Formula  Symmetry  experiment  Theory  Bulk modulus [GPa]
Ba4Pd4Li3CuZn4  R3m  -  r2SCAN meta-GGA  42
orthorhombic CuMgCoO₄  Imma  -  r2SCAN+U  192
orthorhombic Ca₂NiIrSn₄  Amm2  -  r2SCAN meta-GGA  72
Ba2GaSbO6  Fm-3m  -  DFT (PBEsol)  154
Sr2MnRh2  Immm  -  r2SCAN meta-GGA  63
tetragonal Ni₆SnSe₂  I4mm  -  r2SCAN meta-GGA  129
rhombohedral Pt₃Ga₂  R3̄  -  DFT (PBEsol)  175
orthorhombic Ta₂Nb₃Pd  Cmmm  -  MACE-MPA-0 (machine-learned potential)  189
orthorhombic YRhGe₂  Immm  -  r2SCAN meta-GGA  122
monoclinic KS₃  P2₁/c  -  r2SCAN+rVV10  14
cubic Ru₄Ni₃PdP₄  P4̄3m  -  BEEF-vdW  207
orthorhombic ordered Sn₀.₂₅Ge₀.₂₅Si₀.₅  I2₁2₁2₁  -  r2SCAN meta-GGA  74
SnSi2S6  C2/c  -  r2SCAN meta-GGA  26
tetragonal Sr₂Rh₄GaSb₃  P4̄m2  -  r2SCAN meta-GGA  105
FeRh3  I4/mmm  -  r2SCAN meta-GGA  244
Y6Mg23Cu  Fm-3m  -  r2SCAN meta-GGA  43
CdAl  P63/mmc  -  r2SCAN+rVV10  66
HfZr2NiRh2Al3  Amm2  -  r2SCAN meta-GGA  159
WC-type molybdenum monophosphide  -  bulk modulus = 213 GPa (WC-type hexagonal, powder, 300 K, high-pressure synchrotron XRD)  r2SCAN meta-GGA  230
orthorhombic CdInSbTe  Pmn2₁  -  r2SCAN meta-GGA  41
tetragonal LaFe₂Ge₂  I4/mmm  -  r2SCAN meta-GGA  98
Ba4AgAu3  Pm  -  r2SCAN meta-GGA  31
tetragonal K₂AlTlTe₄  I4̄2m  -  DFT (PBEsol)  20
tetragonal Ni₁₂IrGe₃  P4/mmm  -  r2SCAN meta-GGA  217